Simulation summary

Within r2SCAN meta-GGA, HfIr3 (Pm-3m) is found to have a theoretical band gap of 0.00 eV.
Ti2CSn MAX phase (P63/mmc) (-1% uniaxial strain along [0001]) was studied in DFT-LDA, where its mean atomic volume equals 14.2 Å^3/atom.
MgAgP (F$\bar{4}$3m, no. 216) was studied in r2SCAN meta-GGA, where its theoretical lowest direct bandgap equals 0.47 eV.
Within r2SCAN meta-GGA, Na2AuAs (P3121) is found to have a formation energy per atom of -0.56 eV/atom.
EuIr2B2 (I4/mmm) was studied in DFT (PBE), where its density ρ equals 11.95 g/cm³, its energy relative to competing phases equals 99 meV atom⁻¹, its cohesive energy E$_{c}$ equals 6.42 eV/atom and its DOS at E$_{F}$ equals 0.44 per eV per atom.
La$_{2}$GeI$_{2}$ (P$\bar{3}$m1, no. 164) was studied in DD-r2SCANH with spin-orbit coupling, where its theoretical band gap equals 0.80 eV.
IrPtAg$_{2}$ (P4/mmm, no. 123) was studied in DFT (PBEsol), where its lowest optical phonon frequency at Γ (imaginary shown as negative) equals 59.42 cm⁻¹.
Within PBEsol, Reuss's bound at 300 K, La$_{3}$HfBi$_{5}$ (P6$_{3}$/mcm, no. 193) is found to have a B$_{R}$ (300 K, PBEsol) of 58.8 GPa.
Measurements on unstrained CuScO2 (3-layer polytype, R-3m) find an optical gap of 3.88 eV (powder, UV-vis absorption spectra). Within r2SCAN meta-GGA, copper scandium oxide (R$\bar{3}$m, no. 166) (using the NaScO$_{2}$ cell parameters) is found to have a theoretical minimum direct band gap of 1.423 eV.
Within r2SCAN meta-GGA, Rb$_{2}$CrSnTe$_{4}$ (I222, no. 23) is found to have a theoretical lowest direct bandgap of 0.50 eV.
Within r2SCAN meta-GGA, Ti$_{3}$VC$_{2}$Sb$_{2}$ (P3m1, no. 156) is found to have a net magnetic moment μ of 0.00 μ_B/atom.
Within DFT (PBEsol), ordered In$_{0.25}$Ga$_{0.25}$Al$_{0.5}$Sb (P1, no. 1) (ordered P1 structure with 54% unlike-atom pairs) is found to have a mean atomic volume of 30.4 Å^3/atom.
Within HSEsol, RbBiHf$_{2}$O$_{6}$ (Amm2, no. 38) is found to have a mean atomic volume of 14.0 Å^3/atom.
ordered K$_{0.25}$Li$_{0.75}$NbO$_{3}$ (R3, no. 146) was studied in r2SCAN+rVV10, where its net magnetic moment μ equals 0.00 μ_B/atom.
Experiment gives AgIO3 (Pca21) a volume of 15.94 Å³/atom (diffraction). Within DFT (PBEsol), silver iodate (P2$_{1}$2$_{1}$2$_{1}$, no. 19) is found to have a mean atomic volume of 15.1 Å^3/atom.
Li$_{7}$TlSe$_{2}$ (I4/mmm, no. 139) (wavelength: 633, thickness: 10) was studied in DFT (PBE), where its yellowness (b*) equals 9, its C* equals 10, its α$_{sol}$ (flat surface) equals 59 %, its luminous transmittance T$_{lum}$ at a film thickness of 10 nm equals 53 % and its width of the energy window where the principal components of Re ε differ in sign equals 1.12 eV.
ordered Ba$_{0.875}$Sr$_{0.125}$ (Fm$\bar{3}$m, no. 225) was studied in AM05, where its electronic DOS in a window of about ±0.4 eV centered on the Fermi energy equals 1.279 states/eV per atom and its alloy formation energy referenced to the Fm$\bar{3}$m phases of strontium and barium equals 2.336 meV atom⁻¹.
Zr$_{2}$Os$_{3}$Al (P6$_{3}$/mmc, no. 194) was studied in r2SCAN meta-GGA, where its mean atomic volume equals 16.7 Å^3/atom.
Ru2NiCo (R-3m) was studied in PET-OMat-S (machine-learned potential), where its isotropic shear modulus μ (Hill approximation) equals 126.6 GPa, its aggregate Young's modulus Y (VRH) equals 319.6 GPa, its C$_{11}$ equals 419.8 GPa, its C$_{12}$ equals 153.4 GPa, its C$_{13}$ equals 108.5 GPa and its C$_{33}$ equals 435.3 GPa.
Within PET-OMAD-S (machine-learned potential), half-Heusler LiInSn is found to have a bulk modulus B of 38 GPa.
TiTa$_{2}$C$_{3}$ (P$\bar{3}$m1, no. 164) was studied in rev-vdW-DF2, where its electronic DOS in a window of about ±0.2 eV centered on the Fermi energy equals 0.313 states/eV per atom.
Within r2SCAN+U, CrTiTaO$_{6}$ (P4$_{2}$nm, no. 102) is found to have a mean atomic volume of 10.7 Å^3/atom.
Within r2SCAN meta-GGA, Ba$_{2}$Ge$_{2}$HF (R3m, no. 160) is found to have a density ρ of 5.07 g/cm³ and a cohesive energy E$_{c}$ of 3.98 eV/atom.
When CuAl (C2/m) is measured, the formation enthalpy is -9.8 kcal/mol (298 K). CuAl (R$\bar{3}$m, no. 166) was studied in WC (remark: doubtful: it includes the strain energy of another functional's geometry), where its formation energy per atom equals -0.11 eV/atom.
Experimentally, SiAs (C2/m) has a band gap of 1.45 eV (powder, diffuse reflectance). silicon arsenide (P6$_{3}$/mmc, no. 194) was studied in HSE06 hybrid DFT, where its theoretical lowest direct bandgap equals 2.42 eV.
Within DFT (PBEsol), cubic Laves phase ZrW$_{2}$ is found to have an e-ph coupling constant of 0.217 and a 300 K electron mean free path of 14.01 nm.
niobium indium carbide MAX phase was studied in r2SCAN meta-GGA, where its electron-phonon resistivity at 300 K equals 24.3 uOhm cm.
Within TPSS, a BeCdSSe(11$\bar{2}$0) slab (R3m, no. 160) (d$_{slab}$ = 7.7 Å) is found to have a conduction band minimum below the vacuum level of 3.55 eV.
RbMoO3(IO3) (Pna21) was studied in r2SCAN meta-GGA, where its density ρ equals 4.56 g/cm³, its energy relative to competing phases equals -10 meV atom⁻¹ and its cohesive energy E$_{c}$ equals 4.24 eV/atom.
Within DFT (PBEsol), magnesium germanium nitride (R$\bar{3}$m, no. 166) (uniaxially strained by -0.8% along [0001]) is found to have a mean atomic volume of 9.4 Å^3/atom.
When MnS (α, Fm-3m) is measured, the ordered moment is 5 μB (for Mn, 4.2 K). Within r2SCAN meta-GGA, manganese sulfide (Pbcm, no. 57) is found to have a largest atomic magnetic moment of 4.07 Bohr magnetons, a saturation magnetization of 0.00 T and a FM stabilisation energy against the most favourable competing order of -147 meV per magnetic atom.
Within DFT (PBE), Zr$_{3}$FeOs$_{5}$ (R$\bar{3}$m, no. 166) is found to have a largest atomic magnetic moment of 1.87 Bohr magnetons, a saturation magnetization of 0.00 T, an absolute spin polarisation at the Fermi level of 0.0 % and a FM stabilisation energy against the most favourable competing order of -1 meV per magnetic atom.